SrAg2GeSe4 in I222 was studied in r²SCAN+rVV10, where its volume equals 25.1 Å³ per atom.
BaLi4S3 in I-42m, no. 121 was studied in r²SCANh, where its net moment equals 0.00 μB per atom.
Experiment gives AlP (F-43m) a band gap of 2.45 eV (300 K, indirect). Within HSE06 hybrid DFT, AlP (aluminum monophosphide) in R3m, no. 160 is found to have a calculated band gap of 2.63 eV.
Ru3Hf2Sb2 in R3m, no. 160 was studied in DFT (PBE), where its energy of formation equals -0.56 eV per atom.
UScO4 in C2/c, no. 15 was studied in r2SCAN meta-GGA, where its energy of formation equals -3.67 eV per atom.
Within r2SCAN meta-GGA, D019 ZrNi3 in P63/mmc is found to have an energy of formation of -0.44 eV per atom.
TlGeBr3 in R-3, no. 148 was studied in HSE06 hybrid DFT, where its calculated band gap equals 4.03 eV.
In experiments on FeO (R-3m), the volume is 10.05 Å³/atom (10 K, diffraction). FeO (iron monoxide) in I4/mmm, no. 139 was studied in r²SCAN+U, where its volume equals 10.4 Å³ per atom.
Within r2SCAN meta-GGA, Li5H4F in R3m, no. 160 (remark: without LO-TO splitting) is found to have a top optical phonon of 1141 cm⁻¹.
Within r2SCAN meta-GGA, BiSrCsO3 in P63mc, no. 186 is found to have a density of 6.20 g/cm³, an energy above competing phases of 38 meV/atom and a cohesive energy of 4.16 eV/atom.
Within r²SCAN+rVV10, NbHg2Cl7 in I-4m2, no. 119 is found to have an energy of formation of -1.19 eV per atom.
As measured, Ni2BaP2 (I4/mmm) has a band gap of 0 eV (a metal, no gap). Within r2SCAN meta-GGA, Ni2BaP2 in I4/mmm, no. 139 is found to have a calculated band gap of 0.00 eV.
Within r²SCAN+rVV10, Hf2NF2 in P-3m1, no. 164 is found to have a net moment of 0.00 μB per atom.
CuCa in Pm-3m, no. 221 was studied in DFT-LDA, where its net moment equals 0.00 μB per atom.
Within r²SCAN, of the electrons alone, at long wavelengths, ZnLi2F4 in C2/m, no. 12 is found to have a refractive index of 1.414 and a birefringence of 0.050.
Within PET-OMat-S (machine-learned potential), 3C-carborundum ((110)-plane biaxial strain: +4.5%, cell clamped out of plane) is found to have an energy relative to the unstrained cell of 66.25 meV/atom and a mean in-plane stress, positive in tension of 20.39 GPa.
Within r²SCAN+U, double perovskite WCoCa2O6 is found to have a spin polarisation of a current along its best direction of 0.0 %, a largest altermagnetic splitting of 0.00 eV, a mean altermagnetic splitting of 0.000 eV and a lead of the best altermagnetic order over the best other of -6.9 meV per magnetic atom.
InAl2SbAs2 in I-4m2 was studied in PET-OMAD-S (machine-learned potential) (remark: without LO-TO splitting), where its top optical phonon equals 344 cm⁻¹.
Within r²SCAN+rVV10, Mo3BaTe3 in P63/m, no. 176 is found to have a highest plasma frequency of 3.97 eV and a ratio of the highest to the middle plasma frequency of 5.0.
Within r2SCAN meta-GGA, Li5SbSe in P4/mmm, no. 123 is found to have a density of 3.12 g/cm³, an energy above competing phases of 38 meV/atom and a cohesive energy of 2.85 eV/atom.
A sheet of GaS in R-3m (2 layers) was studied in PBE+D3(BJ), where its cleavage energy equals 0.30 J/m².
AlGa4As5 in R3m, no. 160 was studied in DFT (PBE), where its lowest optical phonon at the zone centre (negative if imaginary) equals 42.71 cm⁻¹.
Si2GeC in P-4m2, no. 115 was studied in GFN1-xTB (tight binding), where its calculated band gap equals 0.00 eV.
In experiments on SiO2 (P41212), the Debye temperature is 475 K (cristobalite, low-temperature limit). α-cristobalite SiO2 in P41212 was studied in PET-OMAD-S (machine-learned potential), where its elastic Debye temperature equals 531.5 K.
ZrGeC2 in R3m, no. 160 was studied in r2SCAN meta-GGA, where its energy of formation equals 0.13 eV per atom.
HfBeF6 in Cmcm, no. 63 was studied in r2SCAN meta-GGA, where its net moment equals 0.00 μB per atom.
Within r²SCAN+rVV10, Zr2Sc3Cs3S10 in Cm, no. 8 is found to have a net moment of 0.00 μB per atom.
Within RPBE, NiCoPt2Si8 in R3m, no. 160 is found to have a density of states within about 0.4 eV of the Fermi level of 0.222 states/eV per atom.
In the lab, PdO (P42/mmc) shows a band gap of 0.8 eV. Within HSE06 hybrid DFT, palladinite (palladous oxide) is found to have a calculated band gap of 0.97 eV.
SnTeO5 in P21/c was studied in G0W0@r²SCAN, where its calculated band gap by G0W0 equals 2.76 eV.
Within phonons alone in PBEsol, at 300 K, AgSr in Cmcm, no. 63 is found to have a mean free path of electrons at 300 K of 15.3 nm.
Within r²SCAN+rVV10, PbNbBF10 in P1, no. 1 is found to have a density of 4.65 g/cm³, an energy above competing phases of 24 meV/atom and a cohesive energy of 5.05 eV/atom.